Calculated properties

rhombohedral bismuth iron oxide (R3c) (shear strain of +5.4% between the [0001] and [11-20] directions) was studied in vdW-DF-cx, where its largest atomic spin magnetic moment equals 3.696 μB. In experiments on unstrained BiFeO3 (rhombohedrally distorted perovskite, R3c), the ordered moment is 4.11 μB (single crystal, for Fe).